Within DFT-r2SCAN, orthorhombic B<sub>4</sub>HfMn (Pbam) is found to have a bulk elastic modulus of 242 GPa.
Within r2SCAN+rVV10, BaAg2SnSe2S2 (C2) is found to have an energy above hull (E<sub>hull</sub>) of 4 meV/atom, a cohesive energy of 3.84 eV/atom, a theoretical density of 5.49 g cm⁻³ and a formation energy with SOC of -0.891 eV/atom.
Within HSEsol, α-PbO2-type germanium(IV) oxide is found to have a computed electronic band gap of 3.91 eV. In the lab, GeO2 (rutile, P42/mnm) shows a band gap of 4.68 eV (10 K, optical absorption).
Within SCAN+rVV10, AuO2F (C2221) is found to have a computed electronic band gap of 1.09 eV.
wurtzite carborundum (-4.5% uniaxial strain along [0001]) was studied in Vashishta (force field), where its strain energy per atom equals 17.50 meV/atom and its uniaxial stress (tension positive) equals -10.64 GPa.
Within r2SCAN+rVV10 with HSE06 band edges, C replacing N in tetragonal thorium nitride bromide (ThNBr) (P4/nmm) (remark: further charges may be stable) is found to have a ZPL energy for electron capture by the 0 charge state of 2.25 eV, a Franck–Condon shift for electron capture at charge 0 of 0.54 eV, an average phonon energy for electron capture in charge state 0 of 46 meV, a HR factor S, lower limit (e⁻ capture, charge state 0) of 11.8, a classical ΔE<sub>b</sub> for nonradiative electron capture at charge 0 of 1.35 eV and a peak photon energy emitted if electron capture by the 0 charge state is radiative of 1.71 eV.
Ga5N2As2Sb (R3m) was studied in DFT-r2SCAN (remark: without LO-TO splitting), where its highest optical phonon frequency at Γ equals 632 cm^-1.
Within HSE06+D3(BJ), ReWS₂Te₂ (Cm, no. 8) (at 6 GPa) is found to have a computed electronic band gap of 0.00 eV.
CuPt-ordered Ga2AsP (R3m) was studied in DFT-r2SCAN (remark: signs depend on the cell's orientation), where its d<sub>33</sub> (SHG) equals 74.6 pm/V, its d<sub>22</sub> (SHG) equals -53.1 pm/V and its d<sub>31</sub> (SHG) equals -38.0 pm/V.
Within r2SCAN+rVV10, a film of cementite-type Cr<sub>3</sub>C(010) on hexagonal Ru(0001) is found to have a work of separation (WoS) of 6.16 J m-2, a minimum atom–atom distance between film and substrate of 2.35 angstrom and a work function difference (Cr<sub>3</sub>C minus Ru) of -1.04 eV.
Within DFT-r2SCAN, Sc2ZrRh3Ge3 (Amm2) is found to have an EFG tensor eigenvalue V<sub>zz</sub> for Sc of -0.58 ×10²¹ V/m², a η of the EFG at Sc of 0.10, an absolute value of the nuclear quadrupole coupling constant of scandium of 3.10 MHz, a highest NQR transition frequency for Sc of 0.664 MHz, an EFG tensor eigenvalue V<sub>zz</sub> for Zr of 1.03 ×10²¹ V/m² and a η of the EFG at Zr of 0.12.
Cr on Sn's site in TiSnO4 (I41md) was studied in r2SCAN with HSE06 band edges, where its (2+/+) double donor level above the valence band equals 0.90 eV, its (2+/+) double donor level below the conduction band equals 2.54 eV, its (+/0) donor level above the valence band equals 1.17 eV, its (+/0) donor level below the conduction band equals 2.27 eV, its (0/-) acceptor level above the valence band equals 1.65 eV and its (0/-) acceptor level below the conduction band equals 1.78 eV.
Y3GeN (Pm-3m) was studied in DFT-PBEsol, where its theoretical density equals 5.788 g cm⁻³, its mean NN distance equals 2.525 angstrom, its lattice parameter a equals 4.663 angstrom and its average Y-site bond length (2 nearest neighbors) equals 2.331 angstrom.
Within DFT-r2SCAN, defect chalcopyrite cadmium gallium sulfide is found to have a Fröhlich α<sub>e</sub> of 0.70, a large-polaron binding energy E<sub>p</sub> (electrons) of 25.3 meV, an electron large-polaron effective mass of 0.267 mₑ, a Fröhlich α<sub>h</sub> of 1.81 and a hole Fröhlich polaron binding energy E<sub>pol</sub> of 66.2 meV.
Within r2SCAN+rVV10, monoclinic I<sub>4</sub>MgPb (C2/m) is found to have an exfoliation energy (E<sub>exf</sub>) of 11.1 meV Å⁻², an energy of exfoliation of 62 meV/atom and an exfoliation energy E<sub>exf</sub> referenced to a more stable stacking sequence of 11.3 meV Å⁻².
orthorhombic manganese(II) metasilicate (MnSiO<sub>3</sub>) (Pbcn) (at 600 K) was studied in r2SCAN+U, where its a-axis lattice thermal conductivity of a single 100 nm grain equals 1.1 W/m·K, its phonon thermal conductivity in the b direction inside one 100 nm grain equals 1.1 W/m·K and its single-grain lattice thermal conductivity κ<sub>l</sub> (c axis, 100 nm grain) equals 2.8 W/m·K.
a film of cubic NaF(100) on tetragonal AgGaSe<sub>2</sub>(110) was studied in r2SCAN+rVV10, where its work of separation (WoS) equals 0.24 J m-2, its minimum atom–atom distance between film and substrate equals 1.90 angstrom and its interface dipole potential equals -1.47 eV.
Within DFT (LDA), the monoclinic Ag<sub>5</sub>Pt<sub>2</sub>(1 0 0) surface (C2/m) (8.9 Å film) is found to have a computed electronic band gap of 0.00 eV.
Within DFT-r2SCAN, perovskite-type NdRh₃B is found to have a volume-specific absorption cross-section σ<sub>abs</sub>/V of a small sphere in H₂O (400–700 nm) of 11 μm²/μm³ and a volume-specific absorption cross-section σ<sub>abs</sub>/V of a small sphere in H₂O (700–1350 nm) of 3.6 μm²/μm³.
Within DFT-HSE06, trigonal AcNiO<sub>6</sub>Tc (P312) is found to have a computed smallest valence-to-conduction band separation at the same k-point of 1.29 eV and a computed band gap with SOC of 1.26 eV.
Within r2SCAN + SOC, rhombohedral AgCs<sub>5</sub>Sb<sub>2</sub> (R-3m) is found to have an E<sub>g</sub> (r2SCAN+SOC) of 1.33 eV.
orthorhombic Ba<sub>4</sub>PoSe<sub>3</sub> (Pmmm) was studied in r2SCAN+rVV10, where its formation energy from the elements equals -2.23 eV/atom.
orthorhombic iron diboride (FeB<sub>2</sub>) (Pmmn) was studied in DFT-r2SCAN, where its single-crystal elastic constant C44 equals 205 GPa, its single-crystal elastic constant C55 equals 119 GPa and its single-crystal elastic constant C66 equals 176 GPa.
Within r2SCAN with HSE06 band edges, a S monovacancy in monoclinic CdCu<sub>2</sub>SSe<sub>3</sub>Sn (Cm) (in the growth that favours it most) (remark: further charges may be stable) is found to have a formation energy at the VBM for charge state 0 of 1.08 eV.
Within vdW-DF-cx, Cu2ZnI4 (I-42m) is found to have a computed minimum direct band gap of 1.744 eV. Experimentally, Cu2ZnI4 (I-42m) has a band gap of 3.1 eV (film, optical absorption).
trigonal BGaP<sub>2</sub> (P3m1) (+1.5% biaxial strain in the (0001) plane) was studied in DFT-HSE06, where its minimum optical phonon frequency ω<sub>min</sub> at the Γ point (imaginary modes negative) equals 74.15 cm^-1.
Within r2SCAN+U, triclinic MnO<sub>6</sub>Sc<sub>2</sub>V (P1) (at 300 K) is found to have a phonon thermal conductivity (κ<sub>ph</sub>) of 7.5 W/m·K, a monoisotopic lattice thermal conductivity of 7.5 W/m·K, a κ<sub>lat</sub> (grain size 100 nm) of 4.7 W/m·K, a thermal diffusivity due to phonons of 2.6 mm²/s, a C<sub>V</sub>/V of 2.87 MJ/(m³ K) and an anharmonic phonon line width in % of frequency (heat-capacity-weighted average) of 2.1.
Within DFT-r2SCAN, orthorhombic AgAuZn<sub>5</sub> (Imma) is found to have a λ at the reflectance dip of 630 nm and a dip reflectance of 61 %.
Within DFT-HSE06, CaZrGeO5 (P-1) is found to have a computed smallest valence-to-conduction band separation at the same k-point of 5.68 eV and a computed band gap with SOC of 5.67 eV.
S substituting for O (site 2 of 2) in a sheet of ScOI (1 in 8) was studied in DFT-r2SCAN (remark: doubtful), where its ionization potential (IP) equals 6.17 eV.
Within DFT-r2SCAN, tetragonal AuRuZn (P4/nmm) is found to have a CIE 1976 lightness of 83, a CIELAB red-green coordinate a* of 3, a b* of -1 and a metric chroma C*<sub>ab</sub> of 3.
orthorhombic silver tetrathioarsenate (Ag<sub>3</sub>AsS<sub>4</sub>) (Pmn2<sub>1</sub>) was studied in DFT-r2SCAN, where its phonon free energy at 50 K equals 30 meV/atom, its phonon free energy at 100 K equals 23 meV/atom, its phonon free energy at 200 K equals -3 meV/atom, its phonon free energy at 298 K equals -38 meV/atom, its phonon free energy at 600 K equals -190 meV/atom and its phonon free energy at 1000 K equals -451 meV/atom.